DFT results

MnRhIrO6 (space group P-31c)
functional: HSE06
calculated band gap: 0.00 eV

Ni3C (space group R-3c)
functional: vdW-DF-cx
calculated band gap: 0.00 eV

tetragonal AuCu2 (space group I4_1/amd), (001)-oriented surface, slab thickness = 23.0 Å
functional: HSE06
calculated band gap: 0.00 eV

ZnAuSb (space group P63mc), -1.5% biaxial strain in the (0001) plane
functional: HSE06
calculated band gap: 0.00 eV

triclinic LiNbO3 (space group P-1)
functional: PBE0-1/3
calculated band gap: 6.69 eV
experimental value: LiNbO3 (R3c): band gap 4.0 eV (approximate value)

tetragonal Na4CaSI4 (space group I4/mmm)
functional: HSE06
calculated band gap: 4.26 eV

rhombohedral Ba3In4O9 (space group R32)
functional: r2SCAN+rVV10
calculated band gap: 2.28 eV

tetragonal ordered Ta2Ge0.5Si0.5 (space group P4/mcc)
functional: r²SCAN
calculated band gap: 0.00 eV

tetragonal AlPO4 (space group I4_1/a)
functional: HSE06
calculated band gap: 7.08 eV
experimental value: AlPO4 (phase not stated): optical gap 8.1 eV

Ag2BeSnTe4 (space group I-4)
functional: r²SCAN
calculated band gap: 0.68 eV

rhombohedral ordered In0.8Al0.2As0.8Sb0.2 (space group R3m)
functional: GW (G₀W₀@r2SCAN)
remark: doubtful: the result may have an error that comes from the set-up or the analysis
calculated band gap: 0.52 eV

tetragonal Sr2CuGaO3S (space group P4/nmm)
functional: HSE06
calculated band gap: 2.06 eV
experimental value: band gap 2.43 eV (powder, diffuse reflectance)

hexagonal AlHf4N2S (space group P-6m2)
functional: r²SCAN
calculated band gap: 0.00 eV

rhombohedral Zr2BiAs (space group R-3m)
functional: SCAN+rVV10
calculated band gap: 0.00 eV

orthorhombic ordered Ga0.75Al0.25Sb (space group Amm2)
functional: DD-RSH-CAM
calculated band gap: 0.84 eV

orthorhombic Zr3AuO (space group Cmcm)
functional: HSE06
calculated band gap: 0.00 eV

trigonal Mg2Al2Te2S3 (space group P-3m1)
functional: HSE06
calculated band gap: 2.97 eV

monoclinic Ca4Mn3AlO10 (space group Pm)
functional: HSE06
calculated band gap: 1.69 eV

ScNbO4 (space group Cmmm), +1.6% uniaxial strain along [100], other dimensions held
functional: WC
calculated band gap: 2.08 eV
experimental value: ScNbO4 (P2/c): optical gap 4.8 eV (from a fit with excitons, not a Tauc plot, at room temperature, by diffuse reflectance, on a powder)

rhombohedral KBH4 (space group R-3m)
functional: r²SCAN
calculated band gap: 6.52 eV

trigonal Pt2AuSn6 (space group P-31m)
functional: r²SCAN
calculated band gap: 0.00 eV

tetragonal Fe2CoGe (space group P4/mmm), under biaxial strain of +1% in the (100) plane, other dimensions fixed
functional: HSE06
calculated band gap: 0.00 eV

tetragonal TiZnBi (space group I4/mmm)
functional: r²SCAN
calculated band gap: 0.00 eV

Sc2Pd5Cu (space group Pbam)
functional: r²SCAN
calculated band gap: 0.00 eV

NaBaUN3 (space group C2/c)
functional: HSE06
calculated band gap: 2.04 eV

tetragonal Co2NiAl5 (space group I4mm), uniaxial [100] strain of +2.4%
functional: HSE06
calculated band gap: 0.00 eV

cubic YTiAl4 (space group F-43m), cell parameters taken from YScAl4
functional: HISS
calculated band gap: 0.00 eV

trigonal CaNdInBr6 (space group P-31c)
functional: r2SCAN+rVV10
remark: 4f levels left out
calculated band gap: 3.05 eV

rhombohedral Zr2CAs (space group R3m), cell parameters taken from Ti2CAs
functional: HSE06
calculated band gap: 0.00 eV

KCo2Cr3S8 (space group C2/m)
functional: HSE06
calculated band gap: 1.68 eV

rhombohedral Li2PaRuO6 (space group R-3)
functional: HSE06
calculated band gap: 2.35 eV

trigonal Ga2AlNSb2 (space group P3m1)
functional: HSE12s
calculated band gap: 0.00 eV